NaFe₄Sb₁₂ in Im3̄ was studied in r2SCAN meta-GGA, where its hull distance equals 37 meV atom⁻¹, its energy of cohesion equals 2.97 eV atom⁻¹, its density of states at the Fermi energy equals 0.35 per eV per atom, its bare electronic specific heat coefficient γ equals 13.9 mJ/(mol K²), its mass per unit volume equals 7.23 g/cm^3 and its formation enthalpy with spin-orbit coupling equals -0.013 eV atom⁻¹. In experiments on it, the Sommerfeld coefficient is 145 mJ/(mol K²) (below 14 K, from the heat capacity, on a polycrystal).
Within r²SCAN, harmonic, at constant volume, Hf2V3Re in P63/mmc is found to have a molar heat capacity at constant volume at 298 K (harmonic, r²SCAN) of 140.4 J/(mol K).